Computed values

r2SCAN + spin-orbit coupling predicts that Pb2Te3 (space group C2/c, No. 15) (remark: The undoped crystal's own electrons and holes change the coefficient by 10 μV/K or more up to 10¹⁸ per cm³ at 300 K, up to 10¹⁹ at 600 K and up to 10²⁰ at 900 K, and the second set's often at heavier doping and lower temperature too. Those values hang on the gap, and on giving electrons and holes the same relaxation time. r2SCAN usually makes a gap too narrow. HSE06 gives these bands a gap of 0.42 eV) has an intrinsic electron or hole concentration at 300 K of 7.7e+16 cm^-3, an intrinsic electron or hole concentration at 600 K of 4.6e+18 cm^-3 and an intrinsic electron or hole concentration at 900 K of 2.6e+19 cm^-3.
HSE06 + spin-orbit coupling gives p-type conduction in Hf3Ca2O8 (space group C2/m, No. 12) a Seebeck coefficient at 300 K and a carrier concentration of 1e+18 cm⁻³ of 740 μV/K, a Seebeck coefficient at 300 K and a carrier concentration of 1e+19 cm⁻³ of 542 μV/K, a Seebeck coefficient at 300 K and a carrier concentration of 1e+20 cm⁻³ of 345 μV/K and a Seebeck coefficient at 300 K and a carrier concentration of 1e+21 cm⁻³ of 158 μV/K.
hybrid DFT (HSE06) gives a random mixed crystal of BiAl0.625Fe0.375O3 (space group R3c, No. 161) a calculated band gap of 3.45 eV.
DFT (r2SCAN) predicts that Na3PuV2S6 (space group C2/m) has an unsigned on-site spin magnetic moment (Pu, w/ SOC) of 4.08 μB, an unsigned on-site spin magnetic moment (V, w/ SOC) of 2.05 μB and a total spin moment M_spin with spin–orbit coupling (SOC) of 8.85 μB per formula unit.
r2SCAN+U gives Rb2CuCoF6 (space group Cmmm) an energy above the convex hull of 15 meV/atom and a theoretical density of 4.83 g/cc.
hybrid DFT (HSE06) predicts that Sb vacancy in CdGa4Sb4Se (space group R3m) (site 3a at 0 0 0.95) (remark: further charges may be stable) has a (+/0) donor level above the valence band of 0.03 eV, a (+/0) donor level below the conduction band of 0.77 eV, a (0/−) acceptor level above the valence band of 0.31 eV and a (0/−) acceptor level below the conduction band of 0.48 eV.
r2SCAN+DMFT at 600 K, paramagnetic predicts that NiMg3O4 (space group I4/mmm, No. 139) (double counting: following, bands: r2scan, kelvin: 600) has a paramagnetic DFT+DMFT gap of 5.4 eV, a largest long-lived local moment of the paramagnet along a single axis from dynamical mean-field theory of 1.88 μB and a maximum root-mean-square z component of the instantaneous local moment in DMFT of 1.91 μB.
DFT (r2SCAN) predicts that AlScO3 (space group P2_1/m, No. 11) has a minimum distance from O to its nearest neighbors of 1.755 Å and a longest O–X distance (X = first-shell neighbor) of 2.175 Å.
DFT (r2SCAN) predicts that NpCuTlS3 (space group Cmcm, No. 63) has a spontaneous magnetization of 0.24 T.
r2SCAN+rVV10 predicts that Rb3GdAs2S8 (space group C2/c) has an atomic volume of 28.5 Å^3/atom.
DD-RSH-CAM gives aluminum substituting for hafnium (Al_Hf) in cotunnite HfO2 (space group Pnma, No. 62) a (+/−) transition level above the valence band of 2.18 eV and a (+/−) transition level below the conduction band of 3.49 eV.
When GaS (P63/mmc) is measured, the band gap is 2.53 eV (beta polytype, hexagonal, 300 K, photomodulated reflectance). PBE0 predicts that 2H-GaS has a calculated band gap of 3.60 eV.